Simulation summary

compound & symmetry & system & lab value & method & remark & result \\
\hline
MgHg$_{3}$S$_{4}$ & P-43m & CB electrons & - & r²SCAN + spin-orbit coupling & The undoped crystal's own electrons and holes change the coefficient by 10 μV/K or more up to 10¹⁸ per cm³ at 900 K, and the second set's often at heavier doping and lower temperature too. Those values hang on the gap, and on giving electrons and holes the same relaxation time. r2SCAN usually makes a gap too narrow. HSE06 gives these bands a gap of 1.36 eV & largest ratio of power factor to scattering time at 300 K 1.3 ×10¹⁰ W/(m K² s); largest ratio of power factor to scattering time at 600 K 3.5 ×10¹⁰ W/(m K² s); largest ratio of power factor to scattering time at 900 K 6.5 ×10¹⁰ W/(m K² s) \\
a-N$_{57.14}$Si$_{42.86}$ & - & cobalt interstitial ($\mathrm{Co_{i}}$), mean value across sites, Fermi level pinned to the valence band edge, Co reservoir: fcc metal & - & r2SCAN & the same calculation in HSE06 failed its lab check in oxides; a learned potential made the glass & defect formation energy (q = +3) 1.28 eV; defect formation energy (q = +2) 0.53 eV; defect formation energy (q = +1) 0.82 eV; defect formation energy (q = 0) 2.42 eV \\
beta-NaMnO$_{2}$ & - & - & - & r²SCAN+U & - & bulk modulus K 104 GPa \\
ZrSiO$_{4}$ & I4$_{1}$/amd & gap: HSE06, wavelength: 589, thickness: 500 & - & r2SCAN & - & calculated Kane energy at the minimum direct band gap 0.03 eV \\
YAgSn & P6$_{3}$mc & - & - & r2SCAN & - & 4d-projected local density of states at the Fermi level per eV per yttrium atom 0.24; 4d-projected local density of states at the Fermi level per eV per silver atom 0.024; 5s-projected local density of states at the Fermi level per eV per tin atom 0.003; 5p-projected local density of states at the Fermi level per eV per tin atom 0.071 \\
CdBeSSe & P3m1 & - & - & vdW-DF-cx & - & calculated direct band gap 0.788 eV \\
La$_{2}$FeCoSi$_{2}$ & P-4m2 & - & - & r2SCAN & - & volume-normalised absorption cross-section of a small spherical particle in water over 400–700 nm 15 μm²/μm³; volume-normalised absorption cross-section of a small spherical particle in water over 700–1350 nm 5.5 μm²/μm³ \\
SrCN$_{2}$ & Pnnm & - & - & r²SCAN+rVV10 & - & D$_{calc}$ 3.19 g/cc; energy relative to competing phases -394 meV per atom; cohesive energy 5.82 eV atom⁻¹ \\
C40 VSi$_{2}$ & P6$_{2}$22 & +1.5% [11-20]/[1-100] shear strain & - & PBEsol & - & minimum optical phonon frequency ω$_{min}$ at the Γ point (imaginary modes negative) 156.3 1/cm \\
CsRb$_{5}$H$_{6}$ & C2/m & - & - & r²SCAN+rVV10 shifted to the HSE06 gap & - & n(0) 1.63; clamped-ion dielectric permittivity ε(∞) 2.66; real part of the complex refractive index at 589 nm 1.68; Δn(λ → ∞) 0.000; Δn(589 nm) 0.000; reciprocal dispersive power 16 \\
Tl$_{2}$MgGeSe$_{4}$ & C2/c & - & - & HSE06 & - & calculated E$_{g}$ 1.39 eV \\
La$_{4}$YSn$_{3}$(101) surface & I4/mcm & slab thickness = 13.9 Å & - & r²SCAN+SOC & - & work function Φ 3.08 eV \\
SrAu$_{2}$InAl & I-4m2 & - & - & r2SCAN & - & lightness in the CIE L*a*b* color space 86; a* (CIELAB colour) -6; b* coordinate in CIELAB colour space 9; C* 11 \\
amorphous Al77Hf14La9 oxide & - & - & - & r2SCAN & a learned potential made the glass & total dielectric constant (electronic + ionic) 11.563 \\
Cs$_{2}$PbZn$_{2}$Se$_{4}$ & C2/m & - & - & HSE06 & - & calculated direct gap E$_{g}$^dir 2.32 eV; calculated band gap with SOC 1.85 eV; calculated E$_{g}$^dir (with SOC) 2.10 eV \\
Ba$_{2}$CuZn$_{2}$P$_{3}$ & P6$_{3}$/mmc & - & - & r²SCAN shifted to the HSE06 gap & - & ordinary refractive index at 589 nm 4.03; refractive index along the c axis at 589 nm 3.83 \\
LiMgPO$_{4}$ & Pnma & - & volume = 10.05 Å³/atom (diffraction) & r²SCAN+rVV10 & - & average volume per atom 9.8 Å^3/atom \\
Sr$_{4}$HgSi & Pmc2$_{1}$ & - & - & r2SCAN & - & average volume per atom 35.6 Å^3/atom \\
Na$_{3}$Er$_{2}$SbTe$_{6}$ & C2/m & - & - & r²SCAN+rVV10 & - & m$_{e}$* (13° from [101]) 0.80 m_e; m$_{e}$* (11° from [10−1]) 1.0 m_e; electron effective mass along the b axis 1.2 m_e \\
Ag4SnP10 & R3m & at 300 K & - & r2SCAN & metallic, and in good metals electrons carry most of the heat; the lattice part leaves out scattering by electrons, so may be too high & intragranular κ$_{lat}$ along the a axis (grain size 100 nm) 1.4 W m-1 K-1; lattice contribution to the thermal conductivity along b within one grain of size 100 nm 1.4 W m-1 K-1; intragrain lattice thermal conductivity along c for a grain size of 100 nm 1.6 W m-1 K-1 \\
CrZrTiO$_{6}$ & P4$_{2}$nm & - & - & r²SCAN + spin-orbit coupling & - & magnetic anisotropy constant K 0.13 MJ/m³; MCA energy 0.077 meV per magnetic atom; anisotropy field B$_{a}$ 1.3 T; magnetic hardness parameter κ 1.67; theoretical (BH)_max 11 kJ/m³; net spin magnetization 0.24 T \\
Mn2Fe3Pt5 & P4/mmm & on the lattice of Mn2Fe3Ni5 & - & AM05 & doubtful & net magnetization 0.43 μB/atom \\
SrMgTiPt$_{2}$ & I-4m2 & - & - & HSE12s & - & minimum optical phonon frequency ω$_{min}$ at the Γ point (imaginary modes negative) 98.42 1/cm \\
Eu3Mg4Y & P4/mmm & - & - & HSE06 & - & calculated E$_{g}$ 0.00 eV \\